DFT results

| Formula | Space group | Case | Method | Remark | Result | experiment |
|---|---|---|---|---|---|---|
| chalcopyrite-type LiPN₂ | - | - | HSE06 hybrid DFT | - | theoretical bandgap energy 5.13 eV | - |
| Zn₃S₂Se | I4̄m2 | - | mBJ | - | harmonic mean of the directional hole effective masses 0.516 m0 | - |
| titanium(IV) oxide-B | - | temperature: 300 | r2SCAN meta-GGA | - | LTC in the direction of easiest heat flow at room temperature from the phonon Boltzmann equation at the r2SCAN level 10.79 W/mK; direction-averaged phonon thermal conductivity of the isotopically pure crystal at room temperature from the Boltzmann transport equation with r2SCAN 8.69 W/mK; relative weight of four-phonon processes in the scattering of heat-conducting phonons at room temperature (r2SCAN Boltzmann transport) 8 %; mean free path above which phonons carry half of the heat at room temperature (Boltzmann transport, r²SCAN) 47.7 nm | - |
| ordered Hf₀.₅Zr₀.₅O₂ | P2₁/m | - | DFT (PBE) | doubtful: it includes the strain energy of another functional's geometry | enthalpy of formation -3.48 eV per atom | - |
| chromous oxide | P4₂/mmc | start: HSE06 | G0W0 from HSE06 | - | G0W0 quasiparticle band gap with an HSE06 starting point 2.95 eV; smallest same-spin direct gap from G0W0 on top of HSE06 2.95 eV; splitting between majority- and minority-spin conduction band edges in HSE06-based G0W0 0.00 eV; VBM exchange splitting ΔEex (G₀W₀/HSE06) 0.00 eV | - |
| Ba₂Nb₅O₈ | P4/mmm | - | r2SCAN meta-GGA | - | net spin moment 0.00 μB per atom | - |
| LiNi₂MnO₄ | P1 | - | HSE06 hybrid DFT | - | Heyd–Scuseria–Ernzerhof (HSE06) energy gap Eg 2.76 eV | - |
| Li₄NiSbO₆ | C2 | double counting: following, kelvin: 600 | PBEsol+DMFT at 600 K with no U on the anions, paramagnetic | - | max. long-lived local moment mz (DMFT, PM phase) 0.9 Bohr magnetons; largest instantaneous local magnetic moment along one axis from DMFT 1.34 Bohr magnetons | - |
| hexagonal vanadium diboride | - | at 15 GPa | PET-OMAD-S (machine-learned potential) | - | C44 269.9 GPa; Hill-averaged Poisson ratio 0.179; polycrystalline P-wave velocity 10.92 km/s; shear sound speed (polycrystalline) 6.830 km/s; elastic-constant Debye temperature TD 1156 K | VB2 (P6/mmm) at ambient pressure: Debye temperature = 693 K (calorimetric, low-temperature heat capacity) |
| Na₂HF | P4/mmm | - | HSE06@PBE | - | theoretical bandgap energy 4.75 eV | - |
| TiMoN₂ | Imm2 | -1.6% biaxial strain in the (001) plane | PET-MAD-S 1.6 (machine-learned potential) | - | elastic strain energy 9.838 meV atom⁻¹; mean biaxial stress (tension positive) -10.14 GPa | - |
| Ruddlesden-Popper distrontium titanate | - | - | GW (G0W0 from r2SCAN) | - | theoretical bandgap energy 3.97 eV | band gap = 3.52 eV (powder, 295 K, diffuse reflectance) |
| β-silver monoiodide | P6₃mc | at 1 GPa | PBE0 | - | theoretical bandgap energy 2.72 eV | AgI (wurtzite, P63mc) at ambient pressure: band gap = 2.8 eV (300 K) |
| PbGeSiN4 | Pm | - | MACE-MPA-0 (machine-learned potential) | without LO-TO splitting | highest phonon wavenumber at q = 0 (without LO–TO splitting) 791 1/cm | - |
| Ti₂ZnN MAX phase | - | - | DFT (PBE) | - | net spin moment 0.00 μB per atom | - |
| HgZn₂SeTe₂ | I4̄m2 | - | DFT (PBEsol) | - | a-axis lattice constant 4.296 Å; cell length c 18.24 Å; ρ_calc 6.567 g cm⁻³; avg. NN distance rNN 2.590 Å | - |
| BeAl₂Se₄ | R3m | - | HSEsol | - | volume per atom 20.8 Å³ per atom | - |
| LaZnIn | P63mc | - | r2SCAN meta-GGA | - | ρ_calc 6.85 g cm⁻³; decomposition energy (negative if stable) -52 meV atom⁻¹; atomisation energy per atom 3.20 eV per atom; density of states at the Fermi level 0.10 per eV per atom | - |
| LaCu₂ | P6/mmm | +1.6% uniaxial strain along [0001] | r2SCAN meta-GGA | - | electronic DOS in a window of about ±0.2 eV centered on the Fermi energy 0.589 states/eV per atom; mean carrier speed at the Fermi energy 5.639 10⁵ m/s; unscreened plasma energy averaged over polarisation directions 5.226 eV; unscreened plasma energy in the basal plane 5.612 eV; ωp ∥ c 4.352 eV; bulk resistivity × MFP, directional mean 11.40 10⁻¹⁶ Ω m² | - |
| ZrPCl | P3m1 | ultrathin sheet, 3 layers | PET-OMAD-S+D3(BJ) (machine-learned potential) | - | cleaving energy 0.62 J/m2 | - |
| Sr2MgMn2P2O2 | I4/mmm | - | r2SCAN meta-GGA | - | ρ_calc 4.43 g cm⁻³; decomposition energy (negative if stable) -14 meV atom⁻¹; atomisation energy per atom 4.57 eV per atom | - |
| V₄N₅ | I4/m | - | the learned potential PET-OMATPES, at its own relaxed structure and not DFT's | - | volume after relaxation with a machine learning potential 9.05 Å³ per atom; E_f (MLIP energies, MLIP-relaxed geometries) -1.098 eV per atom; formation energy with respect to competing phases, with relaxations and energies from the same ML interatomic potential 79 meV atom⁻¹ | - |
| Hg₃TaClF₅ | Cm | - | r2SCAN+rVV10 | - | lowest plasma energy Ep over electric-field directions 0.09 eV; solar absorptivity of a planar surface 55 %; quasi-static Q_LSPR (−ε1/ε2) at 633 nm 0.00; reflectivity at 633 nm 48 % | - |
| aluminium antimonide | Pa3̄ | - | AM05 | without LO-TO splitting | highest phonon wavenumber at q = 0 (without LO–TO splitting) 300 1/cm | AlSb (F-43m): highest zone-centre phonon = 319 cm⁻¹ (infrared reststrahlen reflectivity) |
| cubic BAs | F-43m | at 9 GPa | DFT (PBE) | - | theoretical min. direct gap 3.322 eV | BAs (F-43m) at ambient pressure: smallest direct gap = 4.12 eV (298 K, ellipsometry) |
| Li3Ga8 | Immm | - | a learned potential, which relaxed it where DFT didn't | - | MLFF-relaxed volume 17.28 Å³ per atom; formation energy (MLIP relaxation, no DFT) -0.143 eV per atom; MLIP E_hull (MLIP-relaxed structure) 73 meV atom⁻¹ | - |
| LiFeScS₃ | P6₃22 | - | r2SCAN+rVV10 | - | maximal altermagnetic spin-splitting energy 0.62 eV; energy by which the lowest altermagnetic ordering is favored over its best non-AM competitor 24.8 meV per magnetic atom | - |
| Nb₂BN | Cmcm | - | isotropic Eliashberg theory in PBEsol | - | superconducting Tc within the isotropic approximation to Eliashberg theory 1.7 K | - |
| AuAl | Cmmm | - | PET-OMat-S (machine-learned potential) | - | volume per atom 17.3 Å³ per atom | - |
| rutile SnO2 | P42/mnm | +2.25% biaxial strain in the (001) plane, other dimensions held | HSE06@PBE | - | theoretical bandgap energy 2.32 eV | unstrained SnO2 (rutile, P42/mnm): band gap = 3.8 eV (powder, UV-vis-NIR diffuse reflectance) |
| RaBa2Br6 | I4/mmm | - | r2SCAN+rVV10 | - | ρ_calc 4.71 g cm⁻³; decomposition energy (negative if stable) 24 meV atom⁻¹; atomisation energy per atom 4.19 eV per atom | - |
| metallic lithium | Fm3̄m | +2.4% biaxial strain in the (110) plane | DFT-LDA | doubtful | elastic strain energy 1.131 meV atom⁻¹ | - |